According to r2SCAN+rVV10, K3Pd2As4 (Amm2) has a calculated density of 3.80 g/cc, an E_compound − E_competing phases of 119 meV per atom, an E_coh per atom of 3.11 eV atom⁻¹ and a N(E_F) of 0.54 per eV per atom.
According to r2SCAN meta-GGA, HfSrRbF7 (Cmcm) has an E_form of -3.96 eV atom⁻¹.
At the VASP (PBEsol with hybrid band edges) level, Ga-doped GeSi (43% Si, [Ga] = 10^19.85 cm⁻³) grown at 900 °C shows a log₁₀ of the hole density in cm⁻³ of 19.85, an acceptor energy level of 0.0232 eV, a decimal logarithm of the compensation charge density in cm⁻³ of 13.92 and a dopant chemical potential relative to saturation of -0.249 eV.
At the r2SCAN meta-GGA level, MnTiSi (P-62m) shows a maximum atomic magnetic moment μ_max of 3.07 μB and a magnitude of the spin polarization at the Fermi level of 29 %.
At the DFT (PBE) level, In3ScAl2N6 (P31m) (remark: doubtful) shows a low-frequency dielectric constant of 11.9.
At the DFT (PBEsol) level, rocksaline MoMgN2 (under biaxial strain of -2% in the (0001) plane) shows a cell parameter a of 2.841 Å, a lattice parameter c of 10.58 Å, a calculated density of 6.657 g/cc, an average nearest-neighbor distance of 2.098 Å, a minimum first-shell coordination distance d_min of Mo of 2.089 Å and a longest center-to-vertex distance in the Mo coordination polyhedron of 2.089 Å. As measured, unstrained MoMgN2 (P63/mmc) has a = 2.924 Å (powder XRD).
At the DFT (PBEsol) level, Na2Te (Fm-3m) (pressure: 6 GPa) shows a polycrystalline Poisson's ratio ν (Hill average) of 0.381, a longitudinal wave velocity of the polycrystalline aggregate of 4.006 km s⁻¹, a polycrystalline transverse sound velocity of 1.756 km s⁻¹ and a Θ_D (elastic) of 198.8 K.
According to r2SCAN meta-GGA, Fe7CdN2 (P4/mmm) (remark: the magnetic order is undecided) has a maximum atomic magnetic moment μ_max of 3.00 μB, a μ_0M_s of 1.85 T, a magnitude of the spin polarization at the Fermi level of 76 % and a magnetic energy difference ΔE = E_other − E_FM (lowest-energy other order) of 1 meV per magnetic atom.
According to DFT (PBEsol), MoTiN (P3m1) (lattice fixed to that of TiMoC) has a N(E) within ~0.2 eV of E_F of 0.436 states/eV per atom, an average v_F of 4.823 10⁵ m/s, an orientationally averaged unscreened plasma frequency of 4.970 eV, a bare in-plane plasma frequency ω_p,ab of 4.853 eV, an unscreened plasma frequency along c of 5.195 eV and a mean ρ_0 × λ over crystal directions of 10.64 10⁻¹⁶ Ω m².
At the PBE+D3(BJ) level, a sheet of TaPtAs2Br2 (Pm) (1 layer) shows a cleaving energy of 0.44 J m⁻².
According to r2SCAN meta-GGA, MnLiO2 (I-42d) has a theoretical E_g (direct) of 0.86 eV.
At the r2SCAN meta-GGA level, ULi6O6 (R-3m) shows a net spin moment of 0.00 μB/atom.